| Compound | Symmetry | System | Theory | Remark | Result | expt. |
|---|---|---|---|---|---|---|
| monoclinic MoTaSc$_{2}$C$_{4}$ | P2/m | - | DFT-r2SCAN | - | enthalpy of formation -0.63 eV atom⁻¹ | - |
| monoclinic Ir$_{3}$TlS$_{5}$ | C2/m | - | r2SCAN+rVV10 | - | average volume per atom 19.0 Å^3/atom | - |
| trigonal AlWN$_{2}$ | P3m1 | - | DFT-PBEsol | - | density of states within about 0.2 eV of the Fermi energy 0.663 states/eV per atom; mean Fermi velocity ⟨v$_{F}$⟩ 2.471 10⁵ m/s; G$_{H}$ 102.0 GPa; Hill-averaged Young's modulus 269.6 GPa; elastic constant C$_{11}$ 384.7 GPa; elastic constant C$_{12}$ 159.2 GPa | - |
| cubic In$_{3}$SrNaP$_{4}$ | P-43m | - | PET-OMAD-S+D3(BJ) (machine-learned potential) | without LO-TO splitting | maximum zone-center phonon frequency (no LO-TO splitting) 378 cm^-1 | - |
| trigonal GaIn$_{2}$N$_{3}$ | P-3m1 | +3% (0001) biaxial strain, out-of-plane dimension fixed | DFT-PBEsol | - | wavenumber of the lowest-lying optical phonon at the Brillouin zone centre (negative if imaginary) -54.39 cm^-1 | - |
| B2 MnNi | Pm-3m | - | DFT-r2SCAN | - | shear modulus 70 GPa; tensile modulus 181 GPa | - |
| rhombohedral RhCoCl$_{6}$ | R3 | - | r2SCAN+U | - | density ρ 3.38 g cm⁻³; decomposition energy ΔE$_{d}$ (compound minus competing phases) 29 meV/atom; D(E$_{F}$) 0.79 per eV per atom | - |
| Cs2P4Se11 | C2 | - | r2SCAN+rVV10 | - | density ρ 4.09 g cm⁻³; decomposition energy ΔE$_{d}$ (compound minus competing phases) 17 meV/atom; E$_{coh}$ per atom 3.08 eV atom⁻¹ | - |
| O'3-MnNaO$_{2}$ | - | - | r2SCANh | - | average volume per atom 10.7 Å^3/atom | volume 10.70 Å³/atom (diffraction) |
| hexagonal BiPbRh$_{3}$Ba | P-6m2 | - | DFT-r2SCAN | - | enthalpy of formation -0.33 eV atom⁻¹ | - |
| monoclinic CaGeP$_{2}$S$_{6}$ | Pc | - | DFT-r2SCAN | - | highest longitudinal piezoelectric stress constant 0.73 C m⁻²; maximum longitudinal piezoelectric strain coefficient 13.8 pC/N; maximum piezoelectric voltage constant g$_{33}$ 114.3 mV m/N; maximum shear piezoelectric coefficient 27.7 pC/N; hydrostatic piezoelectric charge coefficient 16.9 pC/N; maximum thickness-extensional electromechanical coupling k_t² 6.0 % | - |
| rhombohedral PdCoCl$_{6}$ | R-3 | - | r2SCAN+U | - | enthalpy of formation -0.64 eV atom⁻¹ | - |
| rhombohedral Ta$_{3}$HfC$_{4}$ | R-3m | - | DFT-r2SCAN | - | density ρ 14.00 g cm⁻³; decomposition energy ΔE$_{d}$ (compound minus competing phases) 1 meV/atom; E$_{coh}$ per atom 8.39 eV atom⁻¹; D(E$_{F}$) 0.27 per eV per atom | - |
| KLuCl4 | P2/c | - | r2SCAN+rVV10 | - | average volume per atom 29.7 Å^3/atom | - |
| In$_{2}$ZnS$_{4}$ | - | nanosheet, double layer, interlayer rotation 180°, S over a subsurface S site | PBE+D3(BJ) | - | interlayer binding energy E$_{b}$ of the two sheets 0.510 J m-2 | - |
| orthorhombic PbBr$_{2}$ | Pnma | nanosheet, layer count 3 | r2SCAN+rVV10 | - | cleavage energy 0.16 J m-2 | - |
| hexagonal Fe$_{6}$ScLuB$_{4}$ | P6/mmm | - | DFT-r2SCAN | - | density ρ 7.59 g cm⁻³; E$_{coh}$ per atom 5.38 eV atom⁻¹; D(E$_{F}$) 0.545 per eV per atom | - |
| tetragonal Ir$_{2}$Os$_{2}$NdB$_{4}$ | P-4 | - | r2SCAN+rVV10 | - | average volume per atom 12.7 Å^3/atom | - |
| Al4In4Sb5As3 | P3m1 | - | DFT-PBE | - | density ρ 4.741 g cm⁻³; nearest-neighbor distance averaged over all atoms 2.674 Å; lattice parameter a 4.408 Å; lattice parameter c 29.15 Å; ⟨d⟩ from the In site to its 4 NNs 2.764 Å | - |
| cubic KSbF$_{6}$ | Fm-3m | - | DFT-r2SCAN | - | theoretical electronic band gap 6.60 eV | - |
| Ni2FeCl6 | P-31m | - | DFT-PBE | - | enthalpy of formation -0.69 eV atom⁻¹ | - |
| trigonal AlSeO$_{3}$F | P3 | - | DFT-r2SCAN | - | density ρ 3.06 g cm⁻³; decomposition energy ΔE$_{d}$ (compound minus competing phases) 56 meV/atom; E$_{coh}$ per atom 4.71 eV atom⁻¹ | - |
| orthorhombic KHCO$_{2}$ | Imm2 | - | DFT-HSE06 | - | theoretical electronic band gap 6.74 eV | - |
| Mg₂NiFeO₄ | Cc | - | PBE+U | - | theoretical E$_{g}$^dir 2.56 eV | - |